Formula & Space group & Method & E$_{em}$(Mn²⁺) [eV] \\
\hline
CaGa$_2$O$_4$ & Pna2$_1$, No. 33 & a hybrid's calculation of manganese's light (HSE06 ΔSCF on r2SCAN+U's structure, scaled to measurement) & 2.23 \\
TlCaCl$_3$ & Pnma, No. 62 & a hybrid's calculation of manganese's light (HSE06 ΔSCF on r2SCAN+U's structure, scaled to measurement) & 2.167 \\
Cd2TiO4 & Fd-3m & a hybrid's calculation of manganese's light (HSE06 ΔSCF on r2SCAN+U's structure, scaled to measurement) & 1.78 \\
Mg$_2$Al$_2$Se$_4$S & P$\bar{3}$m1, No. 164 & a hybrid's calculation of manganese's light (HSE06 ΔSCF on r2SCAN+U's structure, scaled to measurement) & 1.734 \\